Calculated properties

formula; space group; case; theory; remark; result; measured
HgCd2S3; P3m1; on the lattice of HgZn2S3; WC; -; average electron effective mass 0.07 m₀; -
Na11Mn8(PO4)P8; C2, No. 5; -; r2SCAN; -; "maximum on-site magnetic moment 3.74 Bohr magnetons; saturation magnetization 0.00 T"; -
PbTi2O5; Pmmn; -; r²SCAN, averaged at 300 K; -; average hole effective mass 1.81 m₀; -
CdI2-type magnesium iodide; P-3m1, No. 164; -; r2SCAN; -; average electron effective mass 0.52 m₀; -
NiAg2Al; F-43m, No. 216; -; EAM (force field); -; lowest zone-center optical phonon frequency (negative if imaginary) 126.6 cm-1; -
V12P7; P-6, No. 174; -; PBEsol; -; "fully quasi-harmonic average linear thermal expansivity at 300 K using the PBEsol functional 7.6 ppm/°C; degree of compensation of positive thermal expansion by NTE modes at T = 300 K, calculated with PBEsol 0.0 %"; -
Y2PtAu4In; R3m, No. 160; -; r2SCAN; -; "rigidity modulus 20 GPa; elastic modulus (E) 57 GPa"; -
TaRuPt4Si; P4/mmm; -; r2SCAN; the magnetic order is undecided; "maximum on-site magnetic moment 0.43 Bohr magnetons; saturation magnetization 0.07 T; absolute spin polarisation at the Fermi level 61 %; energy by which FM order is favored over the best competing order 2 meV per magnetic atom"; -
wurtzite-derived zinc antimony nitride; -; -; HSE06; -; theoretical smallest direct band-gap energy Eg,dir 1.53 eV; Zn2SbN3 (alloy, P63mc): band gap = 1.55 eV (film, 4.25 K, near-band-edge photoluminescence)
CsAuO2; Cmcm; -; PBE; -; formation energy per atom -0.82 eV per atom; -
CsBiHgSe3; Cmcm; -; r²SCAN+rVV10; -; formation energy per atom -0.71 eV per atom; -
K2NaBi; P6_3/mmc, No. 194; -; r²SCAN+rVV10; -; formation energy per atom -0.53 eV per atom; -
Ra3SiO5; P-43m, No. 215; -; r2SCAN; -; "theoretical density 7.31 g/cm3; decomposition energy ΔEd (compound minus competing phases) 88 meV atom⁻¹; E_coh per atom 5.50 eV per atom"; -
ZrGa2; Cmmm; -; r²SCAN+rVV10, from the optical spectrum; -; intraband plasma energy ħω_p 4.24 eV; -
BaAlGe; P6_3/mmc, No. 194; -; r2SCAN; -; "theoretical density 4.62 g/cm3; E_coh per atom 3.75 eV per atom; N(EF) 0.45 per eV per atom"; -
CeNi4Cu; P-6m2; -; r2SCAN; -; formation energy per atom -0.25 eV per atom; -
Sr2CoO3Cl; Pmmn, No. 59; -; r2SCAN; -; "theoretical density 4.84 g/cm3; E_coh per atom 5.01 eV per atom"; -
LaSn2Pb; P4/mmm; -; WC; -; "density of states N(E) averaged over approximately EF ± 0.4 eV 0.573 states/eV per atom; GH 27.88 GPa; Young's modulus (Voigt–Reuss–Hill average) 72.35 GPa; highest zone-center phonon frequency of the computed cell 134.5 cm-1; enthalpy of mixing ΔH_mix from the Pm-3m end members LaPb3 and LaSn3 7.768 meV atom⁻¹; isotropic Poisson ratio (VRH) 0.298"; -
Y2RhAu; Fm-3m, No. 225; -; PBE; -; volume per atom 21.8 Å³/atom; -
ordered HgGe0.5Si0.5O3; Pmn2_1, No. 31; -; r2SCAN; -; formation energy per atom -1.56 eV per atom; -
ordered BaHf0.5Zr0.5O3; Fm-3m, No. 225; -; r2SCAN; without LO-TO splitting; maximum zone-center phonon frequency (no LO-TO splitting) 808 cm-1; -
Ba2CuIrO6; I4/mmm, No. 139; -; r2SCAN; -; "theoretical density 7.84 g/cm3; E_coh per atom 5.01 eV per atom; N(EF) 0.12 per eV per atom"; -
GaAs (dopant: Be, doping density: 10^18.45/cm³, growth: 900 °C at anion share 0.4); -; -; VASP (PBEsol with hybrid band edges); -; "common logarithm of the number of holes per cubic centimeter 18.45; log10(compensating charge concentration [cm^-3]) 14.63; supersaturation expressed as a chemical potential difference -0.746 eV"; -
ScHfN2; R-3m, No. 166; -; r2SCAN; -; "theoretical density 9.10 g/cm3; E_coh per atom 7.10 eV per atom; N(EF) 0.22 per eV per atom"; -
KVMoO6; Cm, No. 8; -; at 0 K, r²SCAN; -; "largest clamped electro-optic coefficient 2.62 pm/V; maximum clamped EO figure of merit n³r/εr (εr in the field direction) 3.04 pm/V; maximum clamped electro-optic figure of merit n³r 20.9 pm/V"; -
MgCdHgSe3; P3m1, No. 156; +1.6% biaxial strain in the (11-20) plane; PBEsol; -; "strain energy per atom 3.149 meV atom⁻¹; mean biaxial stress (tension positive) 1.195 GPa"; -
Be(N3)Cl; Pnma; -; r²SCAN+rVV10; without LO-TO splitting; maximum zone-center phonon frequency (no LO-TO splitting) 2371 cm-1; -
tungsten; -; -; PBEsol; -; average distance an electron travels between collisions at 300 K 17.08 nm; -
LaHgAlSe4; Ama2, No. 40; -; DD-r²SCANH with spin-orbit coupling; -; theoretical bandgap 2.39 eV; -
tungsten mononitride; P6_3/mmc, No. 194; on the lattice of NbN; PBEsol; -; "density of states N(E) averaged over approximately EF ± 0.2 eV 0.684 states/eV per atom; mean Fermi speed 4.486 10⁵ m/s"; -
aluminum oxide; Cmc2_1, No. 36; -; r2SCAN; -; magnetic moment per atom 0.00 μB/atom; -
Hg3W7As2S12; P-6, No. 174; -; HSE06 with spin-orbit coupling; -; "energy gap Eg from the HSE06 hybrid functional with spin–orbit interaction 1.38 eV; spin splitting at the top of the valence band with the HSE06 hybrid functional 503 meV; conduction-band-edge spin splitting calculated with HSE06 21 meV; valence-band-edge valley splitting calculated with HSE06 503 meV; Eg^dir − Eg (HSE06+SOC) 0.00 eV"; -